Simulation summary

r2SCAN predicts that PdMn₂S₄ in #227 has a V/N of 17.8 Å³/atom. When unstrained TiCu2Al (Fm-3m) is measured, the volume is 13.66 Å³/atom (diffraction). HISS predicts that TiCu2Al in Fm-3m (+1.6% biaxial strain in the (001) plane) has a V/N of 13.5 Å³/atom. r2SCAN predicts that CuNbGe in #129 has a V/N of 14.7 Å³/atom. r2SCAN predicts that AlZnAgO₃ in #160 has a V/N of 11.3 Å³/atom. PBEsol gives BiCuRb₅Sb in #160 a V/N of 39.8 Å³/atom. r2SCAN gives chalcopyrite MgSiAs₂ in #122 a V/N of 23.4 Å³/atom. PET-MAD-S 1.6 (machine-learned potential) predicts that Hf5TaAg2 in P-4m2 has a V/N of 19.7 Å³/atom. PET-OMat-S (machine-learned potential) gives Ti₁₀Si₆C in #162 a V/N of 14.6 Å³/atom.